Reported measurements

| formula | volume of the unit cell [Å³], measured |
|---|---|
| LaZnAsO (P4/nmm, Z = 2) | 152.5 |
| KB(CN)4 (I41/a, 40 atoms per cell, single crystal, single-crystal X-ray diffraction) | 691.5 |